Simulation summary

HSE06 run on AgIrO₆Pd (P3̄1c, No. 163) finished: theoretical gap of one spin = 0.89 eV
HSE06 run on O₃₀PdZn₂₈ (Cm, No. 8) finished: formation energy = -1.45 eV per atom
HSE06 + SOC run on BiCa₂O₆V (Cmc2₁, No. 36), holes finished: highest power factor over relaxation time (300 K) = 9.2 ×10¹⁰ W/(m K² s), highest power factor over relaxation time (600 K) = 14 ×10¹⁰ W/(m K² s), highest power factor over relaxation time (900 K) = 17 ×10¹⁰ W/(m K² s)
r²SCAN+rVV10 run on AgGa₃O₁₀V₂ (R3̄m, No. 166) finished: density = 5.00 g/cm³, cohesive energy = 5.21 eV/atom
rev-vdW-DF2 run on Al₂Ru (Fddd, No. 70), -1% (100) biaxial strain finished: lowest optical phonon at the zone centre (negative if imaginary) = 124.8 cm⁻¹
r2SCAN run on LaMg₄Ni (Pmma, No. 51) finished: formation energy = -0.14 eV per atom
r²SCAN+rVV10 run on CdIn4As4S (R3m), at 300 K finished: frequency below which heat is carried in 100 nm grains (50%) = 50 cm-1, frequency below which heat is carried in 100 nm grains (90%) = 110 cm-1
r2SCAN run on CuLa₂Rh₄Sn₃ (P4̄m2, No. 115) finished: nearest neighbours (Rh–Sn) = 2.60 Å, nearest neighbours (Rh–Cu) = 2.62 Å, nearest neighbours (La–Rh) = 3.31 Å
r²SCAN+rVV10 run on S₀.₅Ge₀.₃₆Se₀.₁₄ glass (remark: a learned potential made the glass; this method failed its lab check; its conductivities tend to be low) finished: Allen-Feldman thermal conductivity at 300 K = 0.211 W/(m K), thermal diffusivity at 300 K = 0.155 mm²/s
r2SCAN run on Mg3HfRh4 (P4/mmm) finished: reflectance (450 nm) = 51 %, reflectance (550 nm) = 57 %, reflectance (633 nm) = 58 %, reflectance (650 nm) = 58 %
r²SCAN+rVV10 run on Al₅Sb₃Se₃ (Pmm2, No. 25) finished: nearest neighbours (Al–Se) = 2.32 Å, nearest neighbours (Al–Sb) = 2.62 Å
r2SCAN run on V3Ta2WC6 (P4mm) finished: density = 10.61 g/cm³, mean distance to the nearest neighbour = 2.075 Å, lattice constant a = 3.050 Å, lattice constant c = 12.97 Å, mean distance from the W site to its 6 nearest neighbours = 2.171 Å
CAM-B3LYP run on HKP (P1, No. 1), +3% [100] uniaxial strain, lateral dimensions fixed finished: theoretical band gap = 5.58 eV
r²SCAN+rVV10 run on PbLa2Br2 (R-3m) finished: field gradient Vzz (Br) = -3.83 ×10²¹ V/m², field gradient's asymmetry (Br) = 0.00, quadrupole coupling size (Br) = 28.6 MHz, highest NQR line (Br) = 14.3 MHz
r²SCAN with HSE06 band edges run on AgCuHgSe₄Si (I4̄, No. 82), silicon vacancy defect, defect formation energy minimized over growth conditions (remark: further charges may be stable) finished: formation energy with Fermi level in mid gap = 2.34 eV
r2SCAN run on AgCTi₂Zr (P4/mmm, No. 123) finished: permittivity at 633 nm (ε1) = 8.2, permittivity at 633 nm (ε2) = 23
HSE06 run on BaSb2B2O7 (R32) finished: theoretical smallest direct gap = 4.031 eV
r2SCAN run on Ba₂Rh₄Sb₃Sn (P4̄m2, No. 115) finished: density = 8.39 g/cm³
r²SCAN+rVV10 run on Ca₃LaTe₄ (Cmmm, No. 65) finished: band centre from the Fermi level (filled shells, Te 5p) = -3.85 eV
HSE06 run on Al3NP2 (Imm2), O substituting for N, 1 in 9 (remark: doubtful: it includes the strain energy of another functional's geometry) finished: substitution energy = -1.68 eV
r2SCAN run on FePd₆Rh (P4/mmm, No. 123) finished: reflectance (450 nm) = 68 %, reflectance (550 nm) = 70 %, reflectance (633 nm) = 70 %, reflectance (650 nm) = 70 %
r²SCAN with HSE06 band edges run on BaClNO₃ (Pnma, No. 62), oxygen-site fluorine, Wyckoff 8d, x = 0.07, y = 0.55, z = 0.35 (remark: further charges may be stable) finished: transition level above valence band (0/-1) = 3.06 eV, transition level below conduction band (0/-1) = 1.84 eV
PET-OMat-S (machine-learned potential) run on As₉LiNa₂ (C2/m, No. 12) finished: formation energy = 0.01 eV per atom
r2SCAN run on Na4MnGe2Se6 (C2) finished: quadrupole coupling size (Ge) = 26.7 MHz, highest NQR line (Ge) = 4.46 MHz
PET-OMAD-S (machine-learned potential) run on Ag4InGa (Cmcm), -1.5% biaxial strain in the (100) plane finished: energy relative to the unstrained cell = 3.707 meV/atom, mean in-plane stress, positive in tension = -2.295 GPa
r2SCAN run on CoNiPt (I4mm) finished: mean Bader charge (Co) = 0.38 e, mean Bader charge (Ni) = 0.09 e, mean Bader charge (Pt) = -0.48 e
r²SCAN+U run on MnNaO₈S₂ (P1̄, No. 2) finished: electron density of states mass = 9.1 m_e, effective density of conduction states at 300 K = 6.8e+20 per cm³, distance to the next conduction band of its spin = 4.87 eV, distance to the conduction bottom of the other spin = 2.12 eV, hole mass = 2.2 m_e, hole density of states mass = 1.7 m_e
r2SCAN run on Lu₄O₉Sr₃ (R3, No. 146), at 300 kelvin finished: median free path (heat carriers) = 79 nm, median speed (heat carriers) = 2.6 km/s, median lifetime (heat carriers) = 20 ps
AM05 run on hexagonal tungsten carbide (P6̄m2, No. 187) finished: isotropic shear modulus = 299 GPa, isotropic Young's modulus = 724 GPa, isotropic Poisson's ratio = 0.209, elastic constant C11 = 744 GPa, elastic constant C12 = 251 GPa, elastic constant C13 = 191 GPa; vs measured: shear modulus = 270 GPa (ceramic, typical value), Young's modulus = 696 GPa (simple hexagonal), Poisson's ratio = 0.22 (298 K), C11 = 720 GPa (single crystal, ultrasonic pulse-echo), C12 = 254 GPa (single crystal, ultrasonic pulse-echo), C13 = 267 GPa (single crystal)
r²SCAN+U+rVV10, with faces that a learned potential relaxed and DFT didn't run on Ca₃Ni₂O₆ (R3̄c, No. 167) finished: formation energy of a 5 nm particle, from slabs that a learned potential relaxed and DFT didn't = -2.167 eV per atom
r2SCAN run on F₄K (P4/mbm, No. 127) finished: electron density of states mass = 2.5 m_e, effective density of conduction states at 300 K = 9.6e+19 per cm³, distance to the next conduction band = 0.00 eV, hole mass = 7.5 m_e, hole density of states mass = 10 m_e, effective density of valence states at 300 K = 8.2e+20 per cm³
r²SCAN with HSE06 band edges run on CaO₃Sr₂ (P3̄m1, No. 164), hydrogen interstitial, defect formation energy minimized over growth conditions finished: formation energy with Fermi level in mid gap = 1.00 eV